Simulation summary

r2SCAN+rVV10 run on C5H2Cl2N4 [P2_12_12_1, #19] finished: V/N = 13 Å³ per atom [observed: volume = 13.51 Å³/atom (120 K, diffraction)]
DFT-r2SCAN run on GaSc5N6 [P4/mmm, #123] finished: V/N = 11 Å³ per atom
DFT-r2SCAN run on Pt7Mn [Fm-3m, #225] finished: V/N = 15 Å³ per atom
DFT-r2SCAN run on Pd5Ge3 [C2/c, #15] finished: V/N = 15 Å³ per atom